Within r²SCAN, CaRhIr$_2$Ga$_4$ (R$\bar{3}$m, No. 166) is found to have a wavelength (dip in reflectance) of 440 nm and a reflectance (dip in reflectance) of 44 %.

A random solid solution of Pt$_3$In$_{0.25}$Zn$_{0.75}$ (Pm$\bar{3}$m, No. 221) was studied in r²SCAN, where its mixing energy equals 7.4 meV/atom, its interaction parameter equals 0.158 eV per shared site, its density equals 18.18 g/cm³ and its volume above Vegard's law equals 0.2 %.

Within r2SCANh, TlTaO$_4$ (P2/c, No. 13) (remark: without LO-TO splitting) is found to have a highest zone-center phonon frequency of 804 cm-1.

Within r²SCAN, Ga$_{Al}$ (site 4 of 5) in Ag$_2$Cu$_5$Al$_5$ (P3m1, No. 156) (5% Ga) is found to have a density of states within about 0.4 eV of the Fermi level of 0.304 states/eV per atom.

K2NaAu4 (R-3m) was studied in r2SCAN+rVV10, where its computed band gap equals 0.00 eV.

Within r²SCAN, IrPt$_2$Ag (Pmmm, No. 47) is found to have a volume of 15.4 Å³/atom.

Within SevenNet-0 (machine-learned potential), MnNiO$_2$ (Cmmm, No. 65) (at 12 GPa) (remark: without LO-TO splitting) is found to have a highest zone-center phonon frequency of 432 cm-1.

Within r2SCAN+rVV10, rhombohedral GeTe (11$\bar{2}$0) grown on Te (10$\bar{1}$0) is found to have a work of separation of 0.450 J/m², a shortest distance across of 3.02 Å and an interface dipole of 0.479 eV.

Within HSE06 + SOC, n-type conduction in Pb$_2$Se$_5$ (P1, No. 1) is found to have a Seebeck coefficient at 900 K (doping 1e+18 per cm³) of -264 μV/K, a Seebeck coefficient at 900 K (doping 1e+19 per cm³) of -415 μV/K, a Seebeck coefficient at 900 K (doping 1e+20 per cm³) of -262 μV/K and a Seebeck coefficient at 900 K (doping 1e+21 per cm³) of -81 μV/K.

Within a dielectric-dependent hybrid + SOC, the β-Al$_{0.75}$In$_{0.5}$Ga$_{0.75}$O$_3$/β-Al$_{1.25}$In$_{0.5}$Ga$_{0.25}$O$_3$ heterojunction, strained to β-Al$_{1.25}$In$_{0.5}$Ga$_{0.25}$O$_3$ ($\bar{2}$01) is found to have an electron barrier from the first layer into the second of 0.405 eV, a computed first layer's gap of 4.985 eV and a computed second layer's gap of 5.589 eV.

Within r2SCAN + SOC, n-type conduction in cubic Y$_2$O$_3$ is found to have a Seebeck coefficient at 300 K (doping 1e+18 per cm³) of -418 μV/K, a Seebeck coefficient at 300 K (doping 1e+19 per cm³) of -226 μV/K, a Seebeck coefficient at 300 K (doping 1e+20 per cm³) of -76 μV/K and a Seebeck coefficient at 300 K (doping 1e+21 per cm³) of -14 μV/K.

PbS3 (P21/m) was studied in HSE06 + SOC, where its undoped carriers of each sign (300 K) equals 7.4e+13 per cm³, its undoped carriers of each sign (600 K) equals 7.9e+16 per cm³ and its undoped carriers of each sign (900 K) equals 1.2e+18 per cm³.

Within r²SCAN, FeCo5Ga4 (P4/mmm) is found to have an absorption of a small sphere in water (400 to 700 nm) of 15 μm²/μm³ and an absorption of a small sphere in water (700 to 1350 nm) of 5.9 μm²/μm³.

Cs$_2$Li$_2$ZrSe$_4$ (C222, No. 21) was studied in SevenNet-0+D3(BJ) (machine-learned potential), where its formation energy equals -1.31 eV/atom.

MnSi4P4 (P1) was studied in r²SCAN, where its shear modulus equals 85.7 GPa, its Young's modulus equals 205 GPa, its Poisson ratio equals 0.20, its density equals 3.28 g/cm³, its hydrostatic bulk modulus equals 112 GPa and its universal anisotropy index equals 0.53.

Ni(NO$_3$)$_3$ (Ima2, No. 46) was studied in r2SCAN+U, where its mean Bader basin volume (Ni) equals 8.3 Å³, its mean Bader basin volume (N) equals 5.8 Å³ and its mean Bader basin volume (O) equals 14.1 Å³.

LiCuMgCrO4 (P2/m) was studied in r2SCAN+U, where its volume equals 9.1 Å³/atom.

Within r²SCAN, PbRe$_2$O$_8$ (P31m, No. 157) is found to have a vibrational free energy (50 K) of 68 meV/atom, a vibrational free energy (100 K) of 63 meV/atom, a vibrational free energy (200 K) of 46 meV/atom, a vibrational free energy (298 K) of 21 meV/atom, a vibrational free energy (600 K) of -92 meV/atom and a vibrational free energy (1000 K) of -294 meV/atom.

Within r²SCAN, Ti$_2$NS$_2$ (P$\bar{3}$m1, No. 164) is found to have a root-mean-square Fermi velocity of 5.50 10⁵ m/s, a plasma frequency along a of 4.77 eV, a plasma frequency along b of 4.77 eV, a plasma frequency along c of 1.13 eV and a mean plasma frequency within the layers in r2SCAN of 4.77 eV.

Cd$_2$Zn$_5$S$_4$Se$_3$ (R3m, No. 160) was studied in HSE06, where its computed band gap equals 1.84 eV.

Experiment gives unstrained SnO (P4/nmm) a volume of 17.46 Å³/atom (diffraction). α-SnO (P4/nmm, No. 129) (+2.4% uniaxial strain along [110]) was studied in LDA, where its volume equals 16.9 Å³/atom.

Within r2SCAN with HSE06 band edges, V$_{Ba}$ in Ba$_2$WO$_3$F$_4$ (Cc, No. 9) (site 4a at 0 0.12 0) is found to have a transition level above valence band (-1/-2) of 1.85 eV and a transition level below conduction band (-1/-2) of 3.45 eV.

La2Ta2O7F2 (C2/m) (at 600 K) was studied in r²SCAN, where its cubic forces at classical thermal displacements percent of harmonic equals 19, its four phonon percent of heat carrying phonons scattering equals 10 and its tunnelling percent of conductivity equals 21.

Sn$_3$Se$_5$ (P2$_1$/m, No. 11) was studied in r2SCAN+rVV10, where its energy above competing phases equals 34 meV/atom and its cohesive energy equals 3.41 eV/atom.